The measured ionization potential of uranium is 598 kJ/mol. The element neptunium has an ionization potential of 605 kJ/mol. For plutonium, the ionization potential is 581 kJ/mol. Tables give the ionization potential of americium as 576 kJ/mol. The ionization potential of the Cm atom is 578 kJ/mol. Bk has an ionization potential of 598 kJ/mol.